{"formula": "La2ZnMnO6", "sg": "R-3", "xc": "r²SCAN+U", "average Bader volume of La [Å^3]": 17.4, "average Bader volume of Zn [Å^3]": 7.9, "average Bader volume of Mn [Å^3]": 6.5, "average Bader volume of O [Å^3]": 11.5}
{"formula": "K2MoO3S", "sg": "No. 12", "case": "(20-1) surface plane, top layer K, then KOS, from the bulk band edges", "xc": "DFT-HSE06", "surface ionisation energy [eV]": 5.3}
{"formula": "defect chalcopyrite HgGa2Se4", "case": "electron carriers", "xc": "HSE06 + SOC", "S (600 K, doping 1e+18 cm⁻³) [uV/K]": -346, "S (600 K, doping 1e+19 cm⁻³) [uV/K]": -164, "S (600 K, doping 1e+20 cm⁻³) [uV/K]": -55}
{"formula": "MnIn3", "sg": "No. 136", "case": "double counting: fixed, kelvin: 600", "xc": "r²SCAN+DMFT at 600 K with a fixed double counting, paramagnetic", "energy gap from paramagnetic DMFT [eV]": 0.0}
{"formula": "K2GdIrO6", "sg": "No. 225", "xc": "DFT-r2SCAN", "highest O NQR frequency [MHz]": 1.15}
{"formula": "Pb3SeSI2", "sg": "P2/m", "case": "2 + 2 superlattice", "xc": "DFT-PBEsol", "mean atomic volume [Å³/atom]": 35}
{"formula": "BaZr2O5", "sg": "No. 62", "xc": "r²SCANh", "formation energy [eV/atom]": -3.6}
{"formula": "siderite (FeCO3)", "xc": "DFT-HSE06", "rigidity modulus μ of the isotropic aggregate [GPa]": 43.3, "Young's modulus of a randomly oriented polycrystal [GPa]": 116, "Poisson coefficient ν in the isotropic approximation": 0.336, "elastic constant C11 [GPa]": 215, "elastic constant C12 [GPa]": 116, "elastic constant C13 [GPa]": 74.7, "experiment": "shear modulus = 51 GPa (siderite, isotropic polycrystal average), Poisson's ratio = 0.32 (siderite, isotropic polycrystal average), C11 = 229 GPa (by Brillouin spectroscopy), C12 = 112 GPa (by Brillouin spectroscopy), C13 = 75 GPa (by Brillouin spectroscopy); FeCO3 (siderite, R-3c): Young's modulus = 125 GPa (film, 298 K, average, polycrystalline corrosion scale grown on carbon steel, Vickers micro-indentation)"}